Calculated properties

With r2SCAN meta-GGA, we obtain for Zn3Hg3S4Te2 [Cm] a cell volume per atom of 25.6 Å3/atom. Calculations on Hf3As4 [I-43d] with r2SCAN+SOC yield a cell volume per atom of 19.0 Å3/atom. With HSE06+D3, we obtain for Se2S [P21] (at 8 GPa) a cell volume per atom of 20.8 Å3/atom. Calculations on Ni4Pd5 [I4/mmm] with r2SCAN meta-GGA yield a cell volume per atom of 13.3 Å3/atom. With r2SCAN+rVV10, we obtain for LiCaSnCl5 [P1] a cell volume per atom of 27.8 Å3/atom. With r2SCAN+rVV10, we obtain for Rh2In3 [P-3m1] a cell volume per atom of 18.9 Å3/atom. Calculations on NpTlLiF6 [P-31c] with r2SCAN meta-GGA yield a cell volume per atom of 18.3 Å3/atom. Calculations on scheelite-type NaIO4 [I41/a] with revPBE+D3 yield a cell volume per atom of 14.5 Å3/atom. When it is measured, the volume is 14.18 Å³/atom (diffraction). Calculations on H2HgF4 [C2/m] (at 6 GPa) with r2SCAN+D3(BJ) yield a cell volume per atom of 9.8 Å3/atom. With r2SCAN meta-GGA, we obtain for Sc2CdO4 [Pnma] a cell volume per atom of 12.7 Å3/atom. Calculations on FeTi4 [I4/m] (at 12 GPa) with rev-vdW-DF2 yield a cell volume per atom of 13.9 Å3/atom. Calculations on Y4PtTe2Se [P2/m] with r2SCAN+rVV10 yield a cell volume per atom of 26.9 Å3/atom. Calculations on AlAgZr [P-6m2] (+1.5% [0001] uniaxial strain) with SOGGA yield a cell volume per atom of 18.2 Å3/atom. With r2SCAN+rVV10, we obtain for a disordered solid solution of GeSeS [I-42d] a cell volume per atom of 25.2 Å3/atom. Calculations on a disordered solid solution of BaYLaPdO5 [P4/mbm] with r2SCAN meta-GGA yield a cell volume per atom of 14.8 Å3/atom. With r2SCAN meta-GGA, we obtain for NbRhCoNi3 [R3m] (remark: not the ground state) a cell volume per atom of 12.1 Å3/atom. Calculations on Ga2Ti2O7 [P21/c] with r2SCAN+D3(BJ)-ATM yield a cell volume per atom of 12.4 Å3/atom. With HSE06 hybrid DFT, we obtain for AlBa3N3 [P63/m] a cell volume per atom of 23.7 Å3/atom. With HSE06 hybrid DFT, we obtain for TiV3Ru4 [P4/mmm] a cell volume per atom of 13.4 Å3/atom. With r2SCAN meta-GGA, we obtain for Ag2In5Al [I4/mmm] a cell volume per atom of 22.2 Å3/atom. Calculations on La3SeS3 [R-3] with r2SCAN+rVV10 yield a cell volume per atom of 27.5 Å3/atom. Calculations on 2H-vanadium(IV) selenide with r2SCAN+rVV10 yield a cell volume per atom of 20.6 Å3/atom. With r2SCAN+rVV10, we obtain for Cs2USe3 [C2/m] a cell volume per atom of 36.1 Å3/atom. With r2SCAN meta-GGA, we obtain for Ru2Ca3O9 [P-1] a cell volume per atom of 13.2 Å3/atom.